Simulation summary

crystal; symmetry; system; method; remark; result; experiment
Cr₇Nb₆; R3̄m, no. 166; -; r2SCAN; -; volume 15 Å³ per atom; -
I41/a BaWO4(001) on Fddd RuAl2(001); -; -; r²SCAN+rVV10; -; "work of separation 0.76 J/m²; shortest distance across 1.92 Å; interface dipole -1.44 eV"; -
Sr3Ta2Si2N8; Pca21; -; r2SCAN; -; volume 16 Å³ per atom; -
La2RuRh4B4; Fmmm; -; r2SCAN; -; "interband ε2 (0.5 eV) 22; interband ε2 (0.75 eV) 30; interband ε2 (1 eV) 38; interband ε2 (1.25 eV) 36; interband ε2 (1.5 eV) 21; interband ε2 (2 eV) 26"; -
(101̄0) Sc₃Si₂Zn₄ surface; P6̄2m, no. 189; 5.6 Å thick layer; HSE06; -; computed band gap 0.0 eV; -
P-6m2 TaN(10-10) on Fm-3m MgO(100); -; -; r²SCAN+rVV10 with HSE06 band edges; this method failed a lab check: a barrier's change between two metals on one substrate; "electron barrier 3.71 eV; hole barrier 2.98 eV"; -
CaMgPd4Sn2; R-3m; -; r2SCAN; -; "colour CIELAB (L*) 75; colour CIELAB (a*) 4; colour CIELAB (b*) 11; colour CIELAB (C*) 12"; -
(110) B₂CoIr₅Sc₂ surface; P4/mbm, no. 127; alternate slab termination, spin-restricted; r2SCAN; -; surface energy 2.5 J/m²; -
Ge₂IrY₆; P6̄2m, no. 189; -; r2SCAN; -; states at the Fermi level 0.58 per eV per atom; -
CuGa₂PdSc₄; R3̄m, no. 166; -; r2SCAN; -; resistivity times mean free path along worst axis 19.9 ×10⁻¹⁶ Ω m²; -
DyGe₆Mn₆; P6/mmm, no. 191; -; r2SCAN; -; "colour CIELAB (L*) 76; colour CIELAB (a*) 5; colour CIELAB (b*) 4; colour CIELAB (C*) 6"; -
KTiS2; R3m; -; r2SCAN; -; "colour CIELAB (L*) 51; colour CIELAB (a*) -2; colour CIELAB (b*) -8; colour CIELAB (C*) 8"; -
niobium monosulfide; P3m1, no. 156; Gd at the Nb position, substituted fraction x = 1/18; PBEsol; -; "lattice constant a 3.286 Å; lattice constant c 3.304 Å; mean distance from the doped site to its 6 nearest neighbours 2.592 Å; change in volume per atom 1.864 %"; -
CuGaMg₂Se₄; Aem2, no. 39; -; PET-MAD-S 1.6 (machine-learned potential); -; "transverse speed of sound in a polycrystal 2.272 km/s; elastic Debye temperature 262.3 K"; -
silicon disulfide; Ibam, no. 72; -; PET-MAD-S 1.6 (machine-learned potential); -; volume 24 Å³ per atom; SiS2 (I-42d): volume = 21.34 Å³/atom (diffraction)
Ba₇N₂Sn₃; Cmmm, no. 65; -; r2SCAN; -; states at the Fermi level 0.11 per eV per atom; -